Calculations on trigonal In4P3As (space group P3m1) ([0001] axis strained uniaxially by +2.4%) with r2SCAN+D3(BJ) yield a calculated lowest direct band-gap energy E_dir of 0.527 eV.
Calculations on cubic TaMnCoAl (space group F-43m) with r2SCAN0 yield a calculated lowest direct band-gap energy E_dir of 2.578 eV.
Calculations on cubic LiYRhAs (space group F-43m) (using the LiYRhSb cell parameters) with r2SCAN50 yield a calculated lowest direct band-gap energy E_dir of 1.675 eV.
With HSE, we obtain for trigonal BaAlSnH (space group P3m1) (using the SrAlSnH cell parameters) a calculated lowest direct band-gap energy E_dir of 1.723 eV.
With HSE12s, we obtain for cadmium silicon phosphide chalcopyrite a calculated lowest direct band-gap energy E_dir of 1.973 eV. Experimentally, CdSiP2 (I-42d) has a smallest direct gap of 2.65 eV (298 K).
Calculations on Pb4CdS5 (space group I4/m) with TM yield a calculated lowest direct band-gap energy E_dir of 1.003 eV.
Calculations on rhombohedral MgCd2Zn2O5 (space group R3m) with GGA-PBEsol yield a calculated lowest direct band-gap energy E_dir of 0.241 eV.
Calculations on hexagonal Rb2Ag2SeTe (space group P-6m2) (-3% biaxial strain parallel to (10-10)) with ωB97X yield a calculated lowest direct band-gap energy E_dir of 4.723 eV.
Calculations on rhombohedral Sc2CF2 (space group R-3m) (under biaxial strain of +2.25% in the (0001) plane, other dimensions fixed) with optB88-vdW yield a calculated lowest direct band-gap energy E_dir of 1.560 eV.
Calculations on monoclinic RuCu2O2F4 (space group C2/m) with HSE yield a calculated lowest direct band-gap energy E_dir of 1.561 eV and a median energy of optical transitions of 2.137 eV.
With HSE12+SOC, we obtain for orthorhombic Ag2CdPbS2Se2 (space group Fmm2) (remark: doubtful) a calculated lowest direct band-gap energy E_dir of 0.527 eV.
Calculations on monoclinic barium yttrium tantalate (Ba2YTaO6) (space group C2/m) with DD-RSH-CAM yield a calculated lowest direct band-gap energy E_dir of 6.321 eV. In experiments on Ba2YTaO6 (Fm-3m), the band gap is 4.6 eV (powder, diffuse reflectance).
With r2SCAN+D3(BJ), we obtain for cubic germanium tetrafluoride (GeF4) (space group I-43m) (4 GPa) a calculated lowest direct band-gap energy E_dir of 6.478 eV.
Calculations on monoclinic Ga5P3As2 (space group C2) (shear strain of +1.12% between the [010] and [001] directions) with HSE yield a calculated lowest direct band-gap energy E_dir of 2.105 eV, a total energy per atom referenced to zero strain of 0.568 meV/atom and a τ of 0.749 GPa. Experiment gives GaP0.6As0.4 (alloy, F-43m) a smallest direct gap of 2.16 eV (polycrystal, 1e+17 carriers per cm³, 300 K, electroreflectance).
Calculations on Gd2S3-type yttrium oxide (space group Pnma) ([010] axis strained uniaxially by -2%) with HSE yield a calculated lowest direct band-gap energy E_dir of 4.307 eV, a total energy per atom referenced to zero strain of 5.290 meV/atom and an axial stress under uniaxial loading (tensile positive) of -6.510 GPa. In experiments on unstrained Y2O3 (Ia-3), the band gap is 5.7 eV.
Calculations on triclinic AsNbO4 (space group P-1) with LDA yield a calculated lowest direct band-gap energy E_dir of 2.844 eV.
With LDA, we obtain for marcasite-type osmium diantimonide a calculated lowest direct band-gap energy E_dir of 0.772 eV.
With DD-r2SCANH, we obtain for SnGeSeTe (space group R3m) a calculated lowest direct band-gap energy E_dir of 0.694 eV.
Calculations on rhombohedral MgCd4Te5 (space group R3m) ([1-100] axis strained uniaxially by +1.5%) with HSEsol+SOC yield a calculated lowest direct band-gap energy E_dir of 1.274 eV.
Calculations on monoclinic lead metaniobate (PbNb2O6) (space group C2/m) with AM05 yield a calculated lowest direct band-gap energy E_dir of 2.723 eV.
With r²SCAN, we obtain for rhombohedral MgCdTe2 (space group R3m) ([0001] axis strained uniaxially by -3%) a calculated lowest direct band-gap energy E_dir of 1.742 eV.
Calculations on the (010) facet of monoclinic double perovskite Sr2InNbO6 (11.5 Å slab) with HISS yield a calculated lowest direct band-gap energy E_dir of 4.963 eV.
With DD-r2SCANH, we obtain for rhombohedral IGZO (InGaZnO4) (space group R3m) (10 GPa) a calculated lowest direct band-gap energy E_dir of 4.352 eV. When InGaZnO4 (R-3m) at ambient pressure is measured, the band gap is 3.27 eV (powder, optical gap).
Calculations on bromellite (beryllium oxide) ([1-100] axis strained uniaxially by -2.4%) with r2SCAN+rVV10 yield a calculated lowest direct band-gap energy E_dir of 8.565 eV. In the lab, unstrained BeO (wurtzite, P63mc) shows a band gap of 10.5 eV (approximate value).